Computed values

Ca2CrN3 (P-1, No. 2), point defect Sc_Ca (site 1 of 2), 1 in 12
functional: DFT-r2SCAN
cell length a: 5.452 Å
lattice constant b: 5.697 Å
unit-cell edge length c: 6.272 Å
average of the 6 shortest interatomic distances from the doping site: 2.356 Å
relative change in volume per atom: -2.014 %

ScPdAu4(010) surface (C2/m, No. 12), 8.6 Å film
functional: HSE12s
work function: 4.80 eV

KTl3F6 (P21/c, No. 14)
functional: DFT-r2SCAN
principal component of the electric field gradient at the potassium site: -1.80 ×10²¹ V/m²
asymmetry parameter η of the K EFG tensor: 0.25
K quadrupolar coupling magnitude: 2.62 MHz
highest nuclear quadrupole resonance frequency of potassium: 1.32 MHz

TiIrCuZn (I-4m2, No. 119)
functional: DFT-r2SCAN
perceptual lightness L*: 80
CIELAB a*: -1
b*: 5
chroma in the CIE L*a*b* colour space: 5

Pt2SSe2Te (P3m1, No. 156)
functional: DFT-r2SCAN
density of states N(E) averaged over approximately EF ± 0.2 eV: 0.236 states/eV per atom

Sc4Co2IrCu (R-3m, No. 166)
functional: DFT-r2SCAN
number of electrons in occupied 3d states per Sc atom: 2.0
mean energy of the filled scandium 3d states measured from the Fermi level: -2.13 eV
number of electrons in occupied 3d states per Co atom: 7.8
mean energy of the filled cobalt 3d states measured from the Fermi level: -2.01 eV
number of electrons in occupied 5d states per Ir atom: 8.1
mean energy of the filled iridium 5d states measured from the Fermi level: -3.04 eV

β-CuNb2O6(001) surface, outermost layer O, subsurface O and O, from the bulk band edges
functional: DFT-r2SCAN
E_vac − E_VBM: 6.85 eV

KCl (P63/mmc)
functional: PET-OMat-S (machine-learned potential)
remark: without LO-TO splitting
highest Γ-point phonon frequency: 142 1/cm
experimental value: KCl (Fm-3m): highest zone-centre phonon = 145.4 cm⁻¹

tetragonal NaBH4 (P42/nmc, No. 137)
functional: r²SCAN + SOC
r2SCAN Eg w/ SOC: 6.84 eV

Ta2Nb6B (Cmcm), (061) surface
functional: DFT-r2SCAN
E_surf: 2.64 J m-2

Ta5Al4 (P63/mcm, No. 193)
functional: DFT-r2SCAN
reflectivity for light of wavelength 450 nm: 47 %
reflectivity for light of wavelength 550 nm: 51 %
reflectivity for light of wavelength 633 nm: 52 %
reflectivity for light of wavelength 650 nm: 53 %

AgPuBr6 (C2/m, No. 12)
functional: r²SCAN+rVV10
centre of gravity of the occupied Br 4p states with respect to the top of the valence band: -1.86 eV

SrAg4F12 (Im-3m)
functional: DFT-r2SCAN
perceptual lightness L*: 90
CIELAB a*: -6
b*: 27
chroma in the CIE L*a*b* colour space: 28

RbSbB2O6 (Pmn21)
functional: DFT-r2SCAN
Sb quadrupolar coupling magnitude: 81.0 MHz
highest nuclear quadrupole resonance frequency of antimony: 23.4 MHz
principal component of the electric field gradient at the boron site: 2.54 ×10²¹ V/m²
asymmetry parameter η of the B EFG tensor: 0.21
B quadrupolar coupling magnitude: 2.49 MHz
highest nuclear quadrupole resonance frequency of boron: 1.26 MHz

ceria (CeO2), Sc_Ce–Vac_O
functional: DFT-HSE06
association energy for (Sc_Ce-Vac_O)²⁺ formed from Sc_Ce⁰ + Vac_O²⁺ (positive = bound): 0.67 eV
association energy for (Sc_Ce-Vac_O)¹⁺ formed from Sc_Ce¹⁻ + Vac_O²⁺ (positive = bound): 0.77 eV

Zr3Mn8Si (Cm, No. 8)
functional: DFT-r2SCAN
density of states at the Fermi level: 0.54 per eV per atom

CeFe2H6 (P6/mmm, No. 191)
functional: DFT-r2SCAN
on-site magnetic moment m_Ce: 0.91 μ_B
on-site magnetic moment m_Fe: 2.15 μ_B

rock-salt MgTe
functional: r²SCAN+rVV10
⟨q_Bader⟩(Mg): 1.65 e
⟨q_Bader⟩(Te): -1.65 e

Zr3SnO8 (I-42m, No. 121), neutral point defect Vac_O, site 8i at 0.24 0.24 0.4, O-rich
functional: DFT-r2SCAN
remark: Another defect let the crystal relax to a form that is 2 meV per atom lower, so the crystal is unstable at 0 K
unrelaxed defect formation energy: 5.11 eV
variation of the total magnetic moment: 0.0 μ_B

GaAlBSb3 (Cm)
functional: DFT-r2SCAN
remark: doubtful: the gap is so narrow that the bands may be inverted
electron effective mass m*: 0.21 m₀

CsCeMnO3 (Cmcm)
functional: r²SCAN+U
bandgap pressure coefficient αP: 69.9 meV/GPa
calculated band-gap deformation potential dE_g/d ln V: -2.76 eV
calculated slope of the minimum direct gap vs. ln(V/V0): -2.76 eV
relative change in magnetic moment per unit volumetric strain, (dM/M)/(dV/V): 0.06
bulk modulus: 39.5 GPa

Ca2ZnC3N6 (C2/m, No. 12), at 16 GPa
functional: N12
lowest ω_opt(Γ) (< 0 if imaginary): 49.73 1/cm

LaRuIrP2 (I-4m2)
functional: PET-OMAD-S (machine-learned potential)
B0: 100 GPa

CuO (I4/m, No. 87)
functional: r²SCAN+U
average volume of copper atoms by Bader partitioning: 11.1 Å³
average volume of oxygen atoms by Bader partitioning: 11.8 Å³